compound	space group	system	theory	remark	result	experiment
U₂PaK₃Te₆	C2/m, #12	-	r2SCAN+rVV10	-	shortest Pa–Te bond length 3.14 Å; shortest U–Te bond length 3.17 Å; shortest K–Te bond length 3.46 Å	-
AgErGe	P6̄2m, #189	-	r2SCAN meta-GGA	-	solar absorptivity of the opaque material 51 %; luminous transmittance T_lum for a 10 nm thin film 24 %; spectral width of the indefinite-permittivity range 0.00 eV; ⟨ε2^inter⟩ (800–2500 nm) 18	-
ZrSiO4	I41/amd	F on O's site next to a vacancy of O	HSE06 hybrid DFT	-	(3+/1+) level relative to the valence band maximum 3.32 eV; (3+/1+) level's depth below the conduction band minimum 3.14 eV; (1+/1-) level relative to the valence band maximum 5.44 eV; (1+/1-) level's depth below the conduction band minimum 1.01 eV; (1-/2-) level relative to the valence band maximum 5.75 eV; (1-/2-) level's depth below the conduction band minimum 0.70 eV	-
Ni₃Fe	P6₃/mmc, #194	(101̄1) surface, 2 Ni termination above FeNi	r2SCAN meta-GGA	-	direction-averaged surface stress (tensile positive) 2.1 N/m	-
SnHo₃N	Pm3̄m, #221	-	r2SCAN+rVV10	-	theoretical density 9.84 g/cc; electronic DOS g(EF) 0.50 per eV per atom	-
Cu₂Mg₂Sr₃Sb₄	P3̄m1, #164	-	HSE06+SOC	-	conductivity-to-relaxation-time ratio (undoped, a direction, 300 K) 2.8e-05 ×10¹⁸ per Ω m s; conductivity-to-relaxation-time ratio (undoped, a direction, 600 K) 0.026 ×10¹⁸ per Ω m s; conductivity-to-relaxation-time ratio (undoped, a direction, 900 K) 0.31 ×10¹⁸ per Ω m s; σc/τ (undoped, 300 K) 2.5e-06 ×10¹⁸ per Ω m s; σc/τ (undoped, 600 K) 0.0018 ×10¹⁸ per Ω m s; σc/τ (undoped, 900 K) 0.020 ×10¹⁸ per Ω m s	-
VHfS₂Se₂	C2/m, #12	-	rVV10	-	magnetic moment 0.17 μB per atom	-
CaMn2Al9	P6/mmm	-	r2SCAN meta-GGA	-	C11 191 GPa; C12 36.0 GPa; C13 41.1 GPa; C33 102 GPa; C44 61.6 GPa	-
amorphous Ge2Ta2O9 on GaN	-	-	r2SCAN with hybrid band edges	a learned potential made the glass; this method failed a lab check: barrier for electrons	conduction-band offset ΔEc (insulator relative to the semiconductor) 1.667 eV	-
TiRhAs	Pnma	-	r2SCAN meta-GGA	-	titanium electric field gradient (Vzz) -2.06 ×10²¹ V/m²; electric field gradient asymmetry η at the titanium nucleus 0.02; magnitude of the Ti quadrupole coupling constant 12.3 MHz; highest Ti NQR frequency 2.63 MHz; rhodium electric field gradient (Vzz) 1.33 ×10²¹ V/m²; electric field gradient asymmetry η at the rhodium nucleus 0.18	-
FeVB₃	Cmcm, #63	-	r2SCAN meta-GGA	-	magnetic moment 0.00 μB per atom	-
Fe₂Sr₂OSe₂F₂	I4/mmm, #139	at a temperature of 300 K	r2SCAN meta-GGA	-	a-axis phonon thermal conductivity κph 4.7 W/m-K; lattice thermal conductivity along the b axis 4.7 W/m-K; κph ∥ c 2.1 W/m-K	-
SnPdP	P2₁/c, #14	-	r2SCAN meta-GGA	-	⟨ε2^inter⟩ (800–2500 nm) 28	-
V₂Ga₄O₉	P3̄c1, #165	at a temperature of 300 K	r2SCAN+U	-	κph 5.8 W/m-K; lattice thermal conductivity κl in the absence of isotopic disorder 5.8 W/m-K; lattice thermal conductivity at a crystallite size of 100 nm 4.4 W/m-K; phonon thermal diffusivity 1.8 mm²/s; heat capacity at constant volume (Cv) 3.16 MJ/(m³ K); heat-capacity-weighted anharmonic linewidth (% of frequency) 2.9	-
zinc-blende BeS	F-43m	-	HSE06+D3	-	calculated energy gap 3.98 eV	band gap = 5.5 eV
Al4NAs2Sb	I-4	-	r2SCAN meta-GGA	-	volume per atom 20.2 Å³/atom	-
Cs₂GeCl₆ (cesium hexachlorogermanate)	Fm3̄m, #225	O at the Cl position, in the growth environment that most promotes this defect	r2SCAN+rVV10 with HSE06 band edges	-	formation energy at the VBM for charge state +1 0.85 eV; formation energy at the VBM for charge state 0 2.45 eV; formation energy at the VBM for charge state -1 4.84 eV	-
C40 niobium digermanide	-	-	r2SCAN meta-GGA	-	shear modulus 116 GPa; Young's modulus 278 GPa; Poisson's ratio 0.20; theoretical density 8.15 g/cc; bulk modulus under hydrostatic loading 153 GPa; universal anisotropy index A^U 0.09	density = 8.2 g/cm³ (CrSi2 type, x-ray density)
Sr2Y2O4IBr	P4mm	-	MN12-SX	-	calculated energy gap 3.48 eV	-
MgY₂Te₃	R3̄c, #167	-	r2SCAN+rVV10	-	density of states at the Fermi energy 0.38 per eV per atom	-
SnBrCl	Pnma, #62	-	r2SCAN and r2SCAN+rVV10	-	maximum polar LO phonon wavenumber 248 cm^-1	-
VSn	I4/mmm	-	r2SCAN meta-GGA	-	logarithmic volume derivative of the magnetic moment 2.93; bulk modulus under hydrostatic loading 86.6 GPa	-
GaCuF₅	Immm, #71	-	r2SCAN meta-GGA	-	volume per atom 12.3 Å³/atom	-
ScBa₂O₄	I4/mmm, #139	-	r2SCAN meta-GGA	-	mean Bader atomic volume of barium 24.0 Å³; mean Bader atomic volume of scandium 8.1 Å³; mean Bader atomic volume of oxygen 15.1 Å³	-
AlCm₃S₆	Cmc2₁, #36	-	r2SCAN meta-GGA	-	volume per atom 24.1 Å³/atom	-
β-gallium(III) oxide	-	defect pair of F at the O position and Sn at the Ga position	PBE0	-	binding energy (energy cost of separating the pair) for F_O[1+] + Sn_Ga[1+] -> (F_O-Sn_Ga)[2+] -0.77 eV	-
Hg3Zn3SSe5	P3m1	+1.2% biaxial strain in the (0001) plane	r2SCAN meta-GGA	-	out-of-plane strain normal to (0001) -0.910 %	-
C₂₄H₂₄N₄O₄Si	P1̄, #2	-	r2SCAN+rVV10	-	silicon electric field gradient (Vzz) 1.21 ×10²¹ V/m²; electric field gradient asymmetry η at the silicon nucleus 0.64	-
Pd₃NiTi₂ZrAs₄	Pm, #6	-	r2SCAN meta-GGA	-	zirconium electric field gradient (Vzz) -2.33 ×10²¹ V/m²; electric field gradient asymmetry η at the zirconium nucleus 0.23; magnitude of the Zr quadrupole coupling constant 9.90 MHz; highest Zr NQR frequency 2.94 MHz; nickel electric field gradient (Vzz) 3.69 ×10²¹ V/m²; electric field gradient asymmetry η at the nickel nucleus 0.12	-
tetragonal tungsten(VI) oxide	P4/ncc, #130	uniaxial [110] strain of -3%	DFT (PBEsol)	-	volume per atom 13.1 Å³/atom	unstrained WO3 (P4/ncc): volume = 13.74 Å³/atom (diffraction)
CdAgRbTe₂	Pnma, #62	temperature: 300	HSE06+D3	-	BTE-predicted c-direction phonon thermal conductivity κph at 300 K in HSE06 0.66 W/m-K	-
CrMn₇O₁₆	P2/m, #10	-	r2SCAN+U	-	ratio of bulk to shear moduli (K/G) 1.56; P-wave velocity VP 6.91 km/s; transverse sound velocity 4.07 km/s; average sound velocity 4.51 km/s; Debye temperature θD 603 K; lower limit of lattice thermal conductivity 1.7 W/m-K	-